Simulation summary

[r2SCAN+U] NbCu₂NdBa₂O₈ (No. 123) (remark: 4f levels left out): energy above hull = 0.0 meV/atom, density = 6.76 g/cm³, net moment without 4f moments = 0.00 μB per formula unit
[DFT (r2SCAN)] In₁₂MgLa₃ (No. 123): colour CIELAB (L*) = 90, colour CIELAB (a*) = -1, colour CIELAB (b*) = 2, colour CIELAB (C*) = 2
[DFT (r2SCAN)] CuPd₃Ni₂ (No. 123): log moment slope with log volume = 0.55, hydrostatic bulk modulus = 183 GPa
[r2SCAN+rVV10] UAcCeS₆ (No. 163): site moments (U) = 1.17 μB, site moments (S) = -0.04 μB
[r2SCAN+rVV10] Y₃CaSr₃Se₈ (No. 166): bulk modulus = 55 GPa
[DFT (r2SCAN)] Rb₂CO₃ (No. 14): elastic constant (C11) = 64.1 GPa, elastic constant (C12) = 19.5 GPa, elastic constant (C13) = 18.7 GPa, elastic constant (C22) = 46.0 GPa, elastic constant (C23) = 22.7 GPa, elastic constant (C33) = 20.6 GPa
[DFT (r2SCAN)] Al₅Ni₂Zr₄ (No. 10): electrons per atom (filled shells, Zr 4d) = 3.2, band centre from the Fermi level (filled shells, Zr 4d) = -2.19 eV, electrons per atom (filled shells, Ni 3d) = 8.8, band centre from the Fermi level (filled shells, Ni 3d) = -2.51 eV, electrons per atom (filled shells, Al 3p) = 2.3, band centre from the Fermi level (filled shells, Al 3p) = -2.75 eV
[DFT (r2SCAN)] inverse spinel Fe₂NiO₄ (No. 74): volume = 10 Å³/atom
[hybrid DFT (HSE06)] Ta₂ZrSiC₄ (No. 156): computed band gap = 0.0 eV
[DFT (r2SCAN)] CrNbN (No. 129): lattice constant a = 3.009 Å, lattice constant c = 7.358 Å, density = 7.924 g/cm³, mean distance to the nearest neighbour = 2.074 Å, shortest distance from Cr to its first shell of neighbours = 2.037 Å, longest distance from Cr to its first shell of neighbours = 2.037 Å; vs experimental value: a = 3.029, c = 7.36 Å (powder X-ray diffraction)
[r2SCAN+rVV10] GaSr₂SbSe₅ (No. 36), T = 600 K: median speed (heat carriers along the worst direction) = 1.3 km/s, median lifetime (heat carriers along the worst direction) = 4.6 ps
[DFT (r2SCAN)] ZrPuCuS₄ (No. 74): plasma frequency = 0.73 eV, rms Fermi velocity = 1.51 ×10⁵ m/s, resistivity times mean free path = 200 ×10⁻¹⁶ Ω m², lowest plasma frequency = 0.67 eV, highest plasma frequency = 0.81 eV, resistivity times mean free path along best axis = 176 ×10⁻¹⁶ Ω m²
[r2SCAN+rVV10] Sn₂RbSb₂ (No. 12): volume = 35 Å³/atom
[r2SCAN with spin–orbit coupling] wurtzite-derived ZnSiN₂, CB electrons: Seebeck coefficient at 900 K (doping 1e+18 per cm³) = -501 μV/K, Seebeck coefficient at 900 K (doping 1e+19 per cm³) = -305 μV/K, Seebeck coefficient at 900 K (doping 1e+20 per cm³) = -131 μV/K
[hybrid DFT (HSE06)] RhSbO₄ (No. 30): computed band gap = 2.5 eV
[r2SCAN+SOC] GaTi₆C (No. 148), nitrogen substituting for carbon, 1/4 substitution: substitution energy = -2.2 eV